A neutral selenium antisite on the silver site (Se_Ag) (site 2 of 2) in TiAg₂K₂Se₄ (C222) (36-atom cell) was studied in r2SCAN, where its mean outward displacement of first-shell atoms from the defect site equals 0.193 Å and its maximum host-atom displacement equals 0.356 Å.

CrPO₄ (Pnma) was studied in r2SCAN+U, where its Néel temperature equals 11 K, its magnetic transition temperature from mean-field theory (MFT) equals 16 K, its Weiss temperature θW equals -6.4 K, its magnon bandwidth W equals 3.2 meV, its spin-wave velocity vsw (maximum) equals 1.2 km s⁻¹ and its magnon velocity (minimum) equals 0.68 km s⁻¹. When CrPO4 (β, CrVO4 type, Cmcm) is measured, the Néel temperature is 22 K.

A self-trapped hole (STH) in marcasite-type RuSb₂ was studied in r2SCAN (remark: no self-trapped carrier was found), where its E_trap equals 0.00 eV.

Within r2SCAN+rVV10, the (101) surface of AgCu2SbTe4 (I-42m) (ending in half a plane of Ag over Te) is found to have an outward shift δz of outer Ag atoms with respect to mid-slab of -1.61 Å.

Within r2SCAN+rVV10, YLa₂As₃ (P-3m1) is found to have a plasma frequency of 0.79 eV, a √⟨v_F²⟩ of 3.66 ×10⁵ m/s and a ρ·λ of 307 ×10⁻¹⁶ Ω m².

Within r2SCAN+rVV10, SnInSe (P-3m1) is found to have an interband ε2 at 3 eV of 12 and an interband ε2 at 5 eV of 11.

Within HSE06, Ni₃Mn₂VP₆O₂₄ (R3) is found to have a calculated Eg of 0.00 eV.

hexagonal Mn₅Ge₃ (P6₃/mcm) (+2.4% biaxial strain in the (0001) plane) was studied in TM, where its D(E) averaged from about 0.4 eV below to about 0.4 eV above EF equals 0.574 states/eV per atom, its spin polarization near the Fermi level equals -16.97 % and its maximum spin magnetic moment on a single atom equals 3.185 μB. Measurements on unstrained Mn5Ge3 (hexagonal Mn5Si3-type (D8_8), P63/mcm) find an ordered moment of 2.35 μB (powder, for Mn, 50 K, vibrating sample magnetometry).

Within PET-OMat-S (machine-learned potential), Zn₅MgTe₆ (P3m1) (-0.8% biaxial strain in the (10-10) plane) is found to have a strain-induced change in total energy of 0.892 meV/atom and a mean in-plane normal stress in the tension-positive convention of -0.587 GPa.

Within r2SCAN+rVV10, C₃₂H₃₀Mn₂N₂O₁₀ (P-1) is found to have a V/N of 9.3 Å3/atom.

Au(100)/ML WSe₂ was studied in r2SCAN+rVV10 with HSE06 band edges (remark: this method failed a lab check: a barrier's change between two contacts, against spectra), where its n-type Schottky barrier height equals 0.893 eV and its p-type Schottky barrier height equals 0.857 eV.

Sr₂AsBr (R-3m) was studied in r2SCAN, where its c13 equals 17.66 GPa, its c33 equals 43.04 GPa, its c44 equals 17.83 GPa, its VRH Poisson's ratio equals 0.239, its vL (polycrystal) equals 3.680 km s⁻¹ and its polycrystalline transverse sound velocity equals 2.155 km s⁻¹.

Within r2SCAN, In₂PdCa (Cmcm) is found to have an occupation n_4d per Pd atom of 9.4, a Pd 4d-band center vs. EF (occupied states) of -3.25 eV, an occupation n_5s per In atom of 1.2, an In 5s-band center vs. EF (occupied states) of -5.74 eV, an occupation n_5p per In atom of 2.4 and an In 5p-band center vs. EF (occupied states) of -2.64 eV.

Within r2SCAN, Mg₉Si₅ (R-3c) is found to have a density of states at the Fermi level of 0.041 per eV per atom.

Within r2SCAN, AlB4N3P2 (R3m) (-3% biaxial strain in the (0001) plane) is found to have an ε⊥ (normal to the (0001) plane) of 0.812 %.

the NdGa₂(0001) [P6/mmm]/GaSb(111)B [F-43m] interface, coincidence cell 4 was studied in r2SCAN+rVV10 with HSE06 band edges (remark: this method failed a lab check: a barrier's change between two metals on one substrate; 4f levels left out), where its n-type Schottky barrier height equals 0.675 eV and its p-type Schottky barrier height equals -0.0602 eV.

PdZn₂K₃F₉ (P-3m1) was studied in r2SCAN, where its Weiss temperature θW equals -79 K.

Within r2SCAN+rVV10, C₇H₁₇Br₂MnNO₄ (P2₁) is found to have a magnetization M of 0.00 μB/atom.

Within r2SCAN+rVV10 shifted to the HSE06 gap, Ga2PaCl8 (C2/m) is found to have a refractive index at 589 nm for light polarized along b of 1.75, a n (λ = 589 nm, E at 21° to c) of 1.85 and a n (λ = 589 nm, E at 14° to a) of 1.87.

K3Bi3TiS8 (R-3m) was studied in r2SCAN+rVV10, where its mean net atomic charge of K from Bader analysis equals 0.81 e, its mean net atomic charge of Bi from Bader analysis equals 1.39 e, its mean net atomic charge of Ti from Bader analysis equals 1.90 e and its mean net atomic charge of S from Bader analysis equals -1.06 e.

NiVSe4 (Cm) was studied in r2SCAN + SOC, where its V orbital moment for magnetization along the b axis equals -0.029 μB.

InSrI₃ (Cmcm) was studied in r2SCAN+rVV10, where its me* along a equals 0.41 m_e, its effective electron mass in the c direction equals 0.67 m_e and its b-axis electron effective mass equals 0.74 m_e.

chalcopyrite CdSiAs₂ (I-42d) was studied in r2SCAN+rVV10, where its formation energy per atom equals -0.19 eV per atom. Experiment gives it a formation enthalpy of -74.5 kJ/mol.

Al₄NiCo₃ (Im-3m) was studied in PBEsol, where its magnetization M equals 0.09 μB/atom.